Fe3Ga (space group #71), +2% [010] uniaxial strain by LDA => volume 11.0 Å³ per atom; vs experiment: unstrained Fe3Ga (Pm-3m): volume 12.45 Å³/atom (diffraction)
RbPbO2 (space group P-1) by r2SCAN => calculated least direct gap 2.21 eV, calculated band gap with spin-orbit coupling 2.08 eV
Ag4Zn4Al (space group #139) by r2SCAN => nearest neighbours (Zn–Zn) 2.70 Å, nearest neighbours (Ag–Al) 2.74 Å
hexagonal Y(OH)3 (space group P63/m) by r2SCAN => bulk modulus 82 GPa